Calculated properties

DFT-HSE06 gives Na$_{2}$O$_{3}$V (Pnma, no. 62) a calculated smallest direct gap of 3.66 eV.
DFT-r2SCAN predicts that cubic BaO$_{3}$Pu has a calculated smallest direct gap of 1.12 eV and a calculated E$_{gap}$ with SO coupling of 0.82 eV.
DFT-HSE06 gives Co$_{3}$Ni$_{2}$O$_{8}$ (P$\bar{1}$, no. 2) a calculated smallest direct gap of 0.42 eV.
DFT-HSE06 predicts that IrO$_{6}$Sr$_{3}$ (P2$_{1}$/c, no. 14) has a calculated smallest direct gap of 2.09 eV.
DFT-HSE06 predicts that Br$_{8}$CeNa$_{2}$Np (P$\bar{1}$, no. 2) has a calculated smallest direct gap of 3.36 eV.
DFT-r2SCAN gives Ag$_{2}$GaS$_{4}$Tl (I$\bar{4}$, no. 82) a calculated smallest direct gap of 0.52 eV and a calculated E$_{gap}$ with SO coupling of 0.51 eV.
r2SCAN0 gives Cs$_{2}$CuNbSe$_{4}$ (Fddd, no. 70) (geometry optimized at the r²SCAN+rVV10 level) a calculated smallest direct gap of 3.79 eV.
r2SCANh predicts that GaMg$_{2}$N$_{4}$P (Pmn2$_{1}$, no. 31) has a calculated smallest direct gap of 3.97 eV, a calculated E$_{gap}$ with SO coupling of 3.97 eV, a crystal density of 3.91 g cm⁻³ and a formation energy with respect to competing phases of 35 meV per atom.
r2SCAN+rVV10 predicts that C$_{11}$H$_{16}$Cl$_{3}$N$_{3}$OV (P2$_{1}$, no. 4) has a calculated smallest direct gap of 2.21 eV.
DFT-HSE06 gives Co$_{2}$Gd$_{5}$O$_{12}$ (P1, no. 1) a calculated smallest direct gap of 1.77 eV.
DFT-HSE06 gives Zr2Te4O11Cl2 (P-1) a calculated smallest direct gap of 4.28 eV, a calculated E$_{gap}$ with SO coupling of 4.15 eV and a calculated SOC-corrected minimum direct gap of 4.24 eV.
DFT-HSE06 gives CFO$_{3}$Y (P$\bar{6}$2m, no. 189) a calculated smallest direct gap of 6.95 eV and a calculated E$_{gap}$ with SO coupling of 6.62 eV.
DFT-HSE06 gives O$_{3}$PdSr (Pnma, no. 62) a calculated smallest direct gap of 1.28 eV and a calculated E$_{gap}$ with SO coupling of 1.28 eV.
DFT-HSE06 gives NaSnO(AsO$_{4}$) (#15) a calculated smallest direct gap of 4.24 eV.
B3LYP gives BaSrTi2O6 (P4/mmm) a calculated smallest direct gap of 3.76 eV, a calculated E$_{gap}$ with SO coupling of 3.53 eV, a crystal density of 5.51 g cm⁻³ and a formation energy with respect to competing phases of 18 meV per atom. In experiments on BaSrTi2O6 (alloy, Pm-3m), the smallest direct gap is 3.96 eV (film, optical transmittance) and the band gap is 3.46 eV (film, optical absorption edge).
DFT-HSE06 gives Cl$_{6}$CsKZr (P$\bar{3}$1c, no. 163) a calculated smallest direct gap of 5.21 eV and a calculated E$_{gap}$ with SO coupling of 5.15 eV.
DFT-HSE06 predicts that Br$_{5}$MgRb$_{3}$ (I4/mcm, no. 140) has a calculated smallest direct gap of 5.07 eV and a calculated E$_{gap}$ with SO coupling of 4.85 eV.
DFT-HSE06 predicts that GeO$_{6}$PdSb (C2/c, no. 15) has a calculated smallest direct gap of 1.70 eV.
DFT-HSE06 predicts that C$_{26}$H$_{28}$Cl$_{2}$CuN$_{4}$O$_{8}$ (P$\bar{1}$, no. 2) has a calculated smallest direct gap of 3.66 eV.
DFT-HSE06 gives IInS (Pmmn, no. 59) a calculated smallest direct gap of 2.30 eV.
DFT-HSE06 predicts that β-InSe (P6$_{3}$/mmc, no. 194) has a calculated smallest direct gap of 1.20 eV. Experimentally, InSe (P63/mmc) has a band gap of 1.34 eV (as the energy of the lowest free exciton, at 17 K, by optical absorption, on a single crystal).
B3LYP predicts that Tl2CdSnSe4 (I-42m) has a calculated smallest direct gap of 1.93 eV. Experiment gives Tl2CdSnSe4 (I-42m) a band gap of 1.32 eV (300 K, optical absorption).
r2SCAN+rVV10 gives C10H13BrN2O4 (P21) a calculated smallest direct gap of 2.25 eV.
DFT-HSE06 predicts that La$_{2}$MgS$_{4}$ (I$\bar{4}$2d, no. 122) has a calculated smallest direct gap of 3.00 eV and a calculated E$_{gap}$ with SO coupling of 2.93 eV.
DFT-HSE06 predicts that NiO$_{4}$S (Cmcm, no. 63) has a calculated smallest direct gap of 5.25 eV.
DFT-HSE06 predicts that CuNpO$_{5}$Sr (P$\bar{1}$, no. 2) has a calculated smallest direct gap of 2.86 eV.
DFT-HSE06 predicts that Cd$_{2}$LaO$_{2}$PuSb$_{2}$ (P4mm, no. 99) has a calculated smallest direct gap of 1.33 eV.
DFT-HSE06 predicts that K$_{3}$NiO$_{8}$Pd$_{3}$ (C2/m, no. 12) has a calculated smallest direct gap of 2.30 eV.
DFT-HSE06 gives LiO$_{8}$Pu$_{2}$Sc (Cmmm, no. 65) a calculated smallest direct gap of 2.37 eV.
DFT-HSE06 gives K$_{2}$NpO$_{6}$Ta (Fm$\bar{3}$m, no. 225) a calculated smallest direct gap of 2.67 eV.
B3LYP gives orthorhombic S$_{2}$Si (remark: it relaxed far from the starting structure) a calculated smallest direct gap of 5.32 eV.
DFT-HSE06 gives NaPuH$_{2}$Br$_{8}$ (#2) a calculated smallest direct gap of 1.56 eV.